Calculated properties

Calculations on HoSeF (Pnma) with DFT (r2SCAN) yield an electron Frohlich coupling of 3.83, an electron polaron binding of 135 meV, a hole Frohlich coupling of 2.51, a hole polaron binding of 87 meV, a hole polaron mass of 1.4 m_e and a mean longitudinal polar phonon of 33 meV.
Calculations on Hf2InZn2 (No. 127) with DFT (r2SCAN) yield a quadrupole coupling size (Zn) of 6.89 MHz, a highest NQR line (Zn) of 1.92 MHz, a field gradient Vzz (In) of 4.51 ×10²¹ V/m², a field gradient's asymmetry (In) of 0.00, a quadrupole coupling size (In) of 84.3 MHz and a highest NQR line (In) of 14.0 MHz.
Calculations on Si0.79Mg0.21O1.392N0.265 glass with r2SCAN+rVV10 (remark: a learned potential made the glass) yield a mean Born charge (Mg) of 2.03 e, a mean Born charge (N) of -2.01 e, a mean Born charge (O) of -1.71 e and a mean Born charge (Si) of 3.15 e.
With r2SCAN + spin-orbit coupling, we obtain for S3Sn2 (No. 11) (remark: The undoped crystal's own electrons and holes change the coefficient by 10 μV/K or more up to 10¹⁸ per cm³ at 600 K and up to 10¹⁹ at 900 K, and the second set's often at heavier doping and lower temperature too. Those values, of which some even have their sign reversed, hang on the gap, and on giving electrons and holes the same relaxation time. r2SCAN usually makes a gap too narrow. HSE06 gives these bands a gap of 0.95 eV) a undoped Seebeck coefficient (900 K) of -80 μV/K.
With DFT (r2SCAN), we obtain for Al2Ca6FN (No. 225) a field gradient Vzz (Ca) of -2.42 ×10²¹ V/m², a field gradient's asymmetry (Ca) of 0.00, a quadrupole coupling size (Ca) of 2.39 MHz, a highest NQR line (Ca) of 0.511 MHz, a field gradient Vzz (Al) of 0.00 ×10²¹ V/m² and a field gradient Vzz (N) of 0.00 ×10²¹ V/m².
With r2SCAN+U, we obtain for CoO8Sr4Ta (No. 65) (at 300 K) a median free path (heat carriers) of 52 nm, a median speed (heat carriers) of 3.2 km/s and a median lifetime (heat carriers) of 16 ps.
With r2SCAN+U, we obtain for Li2TlCeBr6 (R3) a formation energy of -1.76 eV per atom.
With r2SCAN+D3(BJ), we obtain for Cd2F6Sr (No. 162) a static dielectric constant of 8.7.
With DFT (r2SCAN), we obtain for BaO4Ru (No. 14) a quadrupole coupling size (Ru) of 55.9 MHz and a highest NQR line (Ru) of 15.6 MHz.
With r2SCAN+rVV10, we obtain for γ-BrH4N a formation energy of -0.60 eV per atom. Measurements on BrH4N (solid, Pm-3m) find a formation enthalpy of -270.8 kJ/mol (298 K).
With r2SCAN+U, we obtain for perovskite F3KNi a formation energy of -2.67 eV per atom.
With DFT (r2SCAN), we obtain for AlPtSm (No. 62) a unscreened plasma energy of free electrons of 3.34 eV, a least unscreened plasma energy over polarisations of 2.68 eV, a lowest plasmon of 14.82 eV, a plasmonic quality −ε1/ε2 at 633 nm of 0.15, a sunlight absorbed by an opaque piece of 41 % and a daylight through a 10 nm film of 29 %.
Calculations on P2RbS7Sc (No. 5) with r2SCAN+rVV10 shifted to the HSE06 gap yield a refractive index at long wavelengths of 2.21, an electronic permittivity of 4.86, a refractive index at 589 nm of 2.31, a birefringence at long wavelengths of 0.098, a birefringence at 589 nm of 0.130 and a Abbe number of 16.
With DFT (r2SCAN), we obtain for CuOSeY (No. 129) a static dielectric constant of 19.0.
Calculations on gamma′-GaSe with DFT (r2SCAN) yield an electron effective mass of 0.29 electron masses. As measured, GaSe (phase not stated) has an electron mass of 1.6 m_e (along c).
With DFT (r2SCAN), we obtain for F6NaRh (No. 148) (+1% biaxial strain in the (0001) plane) (remark: doubtful: the cell may not be fully relaxed) a volume of 13.9 Å³ per atom.
With r2SCAN+U+rVV10, we obtain for Cl10K4OW2 (No. 139) a largest spin moment within a sphere of 0.84 μB.
With DFT (r2SCAN), we obtain for a self-localized hole in Cu2Rb2S4Ti (No. 132) (remark: no self-trapped carrier was found) a trapping energy of 0.00 eV.
With DFT (r2SCAN), we obtain for Al5Co2IrNi2(110) surface (No. 99) (6.1 Å film) a theoretical band gap of 0.00 eV.
With evGW0, we obtain for wurtz-stannite AgCd2GaS4 (on the r2SCAN structure) a theoretical band gap of 2.58 eV. In the lab, it shows a band gap of 2.15 eV (300 K).
Calculations on La10OSe14 (I41/acd) with DFT (PBEsol) yield a volume of 25.9 Å³ per atom. In experiments on it, the volume is 26.70 Å³/atom (293 K, diffraction).
Calculations on Ir2PdSi2 (P4/mbm) with PET-OMat-S (machine-learned potential) yield an elastic constant C44 of 49.82 GPa, a Poisson's ratio (Hill average) of 0.358, a longitudinal speed of sound in a polycrystal of 5.094 km/s, a transverse speed of sound in a polycrystal of 2.393 km/s and an elastic Debye temperature of 333.0 K.
Calculations on BiLaNi (No. 216) (at 600 K) with DFT (r2SCAN) yield a frequency below which heat is carried in 100 nm grains (50%) of 65 cm-1 and a frequency below which heat is carried in 100 nm grains (90%) of 91 cm-1.
Calculations on Ca2C12HF (No. 187) with DFT (r2SCAN) yield a bulk modulus of 146 GPa.
Calculations on interstitial zinc (Zn_i) in defect spinel O8Ti3Zn2 with hybrid DFT (HSE06) (remark: further charges may be stable) yield a transition level above valence band (+2/+1) of 3.78 eV and a transition level below conduction band (+2/+1) of 0.64 eV.
With AMSET (on HSE06's bands), we obtain for Ce2Rb2S5 (No. 64) a mobility of electrons in the photodiode of 0.5 cm²/(V s) and a mobility of holes in the photodiode of 12.0 cm²/(V s).
Calculations on Fe3CuN (Pm-3m) with rSCAN yield a density of states within about 0.2 eV of the Fermi level of 0.670 states/eV per atom, a spin polarisation near the Fermi level of -75.44 % and a largest spin moment on one atom of 2.698 μB.
Calculations on Se vacancy in MgZn4Se5 (P3m1) (site 1a at 0 0 0.13, in the growth that favours it most) with r2SCAN with HSE06 band edges yield a formation energy with Fermi level in mid gap of 1.77 eV.
Calculations on Ag3P7Sn(010) surface (No. 11) (Ag termination above 2 P, from the bulk band edges) with hybrid DFT (HSE06) yield a surface ionization energy of 5.28 eV.
With DFT (r2SCAN), we obtain for CuO3Ta (No. 148) a formation energy of -2.20 eV per atom.
Calculations on LiPb2Te4Y (No. 10) with r2SCAN shifted to the HSE06 gap + spin-orbit coupling yield a refractive index at long wavelengths of 3.58, an electronic permittivity of 12.8, a refractive index at 589 nm of 4.25, a birefringence at long wavelengths of 0.130, a birefringence at 589 nm of 0.510 and an onset of direct absorption at 1 per μm of 1.01 eV.
With r2SCAN+rVV10 with HSE06 band edges, we obtain for a film of Ga2Te5(101) on Si(100), fit 4 a valence offset (film less substrate) of -0.253 eV and a conduction offset (film less substrate) of 0.127 eV.